compound & symmetry & system & functional & remark & result & expt. \\
\hline
chalcopyrite BeGeAs$_{2}$ & - & native Ge interstitial & r2SCAN with HSE06 band edges & - & (2+/0) charge transition level above the VBM 0.62 eV; (2+/0) charge transition level below the CBM 0.68 eV & - \\
Ti$_{3}$Co$_{20}$B$_{6}$ & Fm$\bar{3}$m & - & r²SCAN & - & V$_{zz}$ at the B nucleus 0.28 ×10²¹ V/m²; B quadrupolar asymmetry parameter η$_{Q}$ 0.00; B quadrupolar coupling constant C$_{Q}$ (absolute value) 0.273 MHz; B NQR frequency ν$_{NQR}$ (highest line) 0.136 MHz & - \\
Ta2Te3 & C2/m & - & r2SCAN+D4 & - & cell volume per atom 26.8 Å3/atom & volume = 25.83 Å³/atom (diffraction) \\
Sc$_{4}$ZrP$_{5}$ & Immm & - & r²SCAN & - & modulus of rigidity 77 GPa; modulus of elasticity 187 GPa & - \\
Fm-3m NaCl(100) on I4/mmm BaO2(001) & - & - & r2SCAN+rVV10 with HSE06 band edges & - & valence band step from BaO$_{2}$ to NaCl -1.72 eV; conduction band step from BaO$_{2}$ to NaCl 1.10 eV & - \\
FrBrCl & C2/m & at 3 GPa & r²SCAN & - & cell volume per atom 36.4 Å3/atom & - \\
CaO$_{2}$(001) grown on Sr$_{3}$GeO(010) & - & - & r2SCAN+rVV10 & - & work of separation per unit area 2.04 J m⁻²; shortest nearest-neighbour distance across the interface 2.26 Å; interface dipole potential 0.94 eV & - \\
YFeSn2 & P-1 & - & r²SCAN & - & maximum local spin magnetic moment μ$_{spin}$ within a sphere 2.51 μ_B & - \\
BaHgS$_{2}$ & Pmc2$_{1}$ & - & r²SCAN & - & modulus of rigidity 18 GPa; modulus of elasticity 48 GPa & - \\
MgZrN$_{2}$ & I4$_{1}$/amd & - & r²SCAN & - & maximum polar LO phonon wavenumber 717 1/cm & - \\
C$_{8}$H$_{12}$N$_{6}$O$_{3}$ & P$\bar{1}$ & - & r2SCAN+rVV10 & - & formation energy per atom -0.32 eV/atom & - \\
LiZnSb & F-43m & - & r²SCAN & - & n(Zn 3d) per atom summed over filled states 10; occupied Zn 3d band centre relative to the VBM -7.60 eV; n(Sb 5s) per atom summed over filled states 1.7; occupied Sb 5s band centre relative to the VBM -9.73 eV; n(Sb 5p) per atom summed over filled states 4.7; occupied Sb 5p band centre relative to the VBM -2.75 eV & - \\
MnPd$_{2}$As & Fm$\bar{3}$m & - & r²SCAN & elastically unstable & ρ 9.30 g/cm3 & - \\
Mg2GaAl3O8 & R3m & F substituting for O (next to 3 Al and 1 Mg), 1 in 32 & r2SCAN+rVV10 & - & substitution energy E$_{sub}$ 2.00 eV & - \\
SrAu$_{2}$ZnGa & I$\bar{4}$m2 & - & LDA & - & DOS near E$_{F}$ (about ±0.2 eV) 0.464 states/eV per atom & - \\
Ga$_{4}$Te$_{3}$ & Pnnm & - & r2SCAN+rVV10 & - & hull distance 85 meV per atom; E$_{coh}$ 3.08 eV/atom; ρ 5.95 g/cm3; ΔE$_{f}$ with SOC -0.266 eV/atom & - \\
Sc$_{5}$Ga$_{3}$ & P6$_{3}$/mcm & - & rev-vdW-DF2 & - & cell length a 8.049 Å; c 5.895 Å & a = 8.067, c = 6.036 Å (Si3Mn5 type) \\
RuXeF$_{7}$ & P2$_{1}$/c & - & HSE06 & - & computed smallest direct gap 3.51 eV & - \\
Sc$_{2}$O$_{3}$ & R$\bar{3}$c & temperature: 300 & r²SCAN & - & κ$_{ph}$ ∥ c (300 K, BTE, r2SCAN) 15.73 W/mK & Sc2O3 (bixbyite, Ia-3): thermal conductivity = 16.5 W/(m K) (303 K, undoped) \\
Sr2IrH5 & I4mm & +3.6% uniaxial strain along [001] & LDA & - & lowest zone-center optical phonon frequency (negative if imaginary) 112.5 1/cm & - \\
YScO3 & Pnma & Cl on O's site, site 4c at 0.44 0.25 0.63, in the growth that favours it most & r2SCAN with HSE06 band edges & further charges may be stable & formation energy in the +1 charge state with the Fermi level at the valence band maximum -2.37 eV & - \\
PdPtBi$_{4}$ & P2$_{1}$/c & - & r2SCAN+rVV10 & - & elastic modulus c$_{44}$ 19.4 GPa; elastic modulus c$_{55}$ 20.3 GPa; elastic modulus c$_{66}$ 20.7 GPa; elastic modulus c$_{15}$ 1.2 GPa; elastic modulus c$_{25}$ 2.4 GPa; elastic modulus c$_{35}$ -0.5 GPa & - \\
Na$_{2}$TiTeO$_{6}$ & R$\bar{3}$ & - & GGA-PBEsol & - & compression modulus 151 GPa & - \\
Tl2FeSnF6 & Pmmn & - & r2SCAN+U & - & avg. spin mag. moment per Fe (own + induced) 4 μ_B & - \\
AgBi$_{3}$O$_{6}$ & P2/m & (10$\bar{1}$) surface, terminated by a half layer of Bi over 2 O & r²SCAN & - & change in distance of the outermost Bi atoms from the slab midplane on relaxation -0.03 Å & - \\
alpha-Al$_{2}$O$_{3}$ & R$\bar{3}$c & complex formed by substitutional Ga on the Al site and substitutional Ti on the Al site & HSE06 & some electrons of Ga_Al(-2) may be the host's own & binding energy ((Ga$_{\mathrm{Al}}$-Ti$_{\mathrm{Al}}$)$^{3-}$ from Ga$_{\mathrm{Al}}^{2-}$ + Ti$_{\mathrm{Al}}^{-}$, energy cost of separating the pair) -0.57 eV & - \\
CdS & R3m & +2.25% biaxial strain in the (0001) plane & GGA-PBEsol & without LO-TO splitting & maximum zone-center phonon frequency (no LO-TO splitting) 286 1/cm & CdS (F-43m): highest zone-centre phonon = 246 cm⁻¹ (film, 4.1 nm, 100 K, in situ resonant Raman) \\
P-6m2 MoP(10-11) on P-421m BaTe3(100) & - & - & r2SCAN+rVV10 & this method failed a lab check: work of separation & work of separation per unit area 1.70 J m⁻² & - \\
Mn$_{3}$Ga & Fm$\bar{3}$m & - & r²SCAN & - & position of the reflectivity dip 510 nm; reflectivity at the dip wavelength 33 % & - \\
YScCu2Ga2 & P-3m1 & at 3 GPa & GGA-PBEsol & - & lowest zone-center optical phonon frequency (negative if imaginary) 86.71 1/cm & - \\
SnAgGe & F$\bar{4}$3m & - & SOGGA & - & DOS near E$_{F}$ (about ±0.2 eV) 0.550 states/eV per atom & - \\
La$_{3}$Ru$_{2}$B$_{2}$N$_{3}$ & I4/mmm & - & r²SCAN & - & V$_{zz}$ at the Ru nucleus 8.99 ×10²¹ V/m²; Ru quadrupolar asymmetry parameter η$_{Q}$ 0.00; Ru quadrupolar coupling constant C$_{Q}$ (absolute value) 100 MHz; Ru NQR frequency ν$_{NQR}$ (highest line) 30.0 MHz; V$_{zz}$ at the B nucleus -1.41 ×10²¹ V/m²; B quadrupolar asymmetry parameter η$_{Q}$ 0.00 & - \\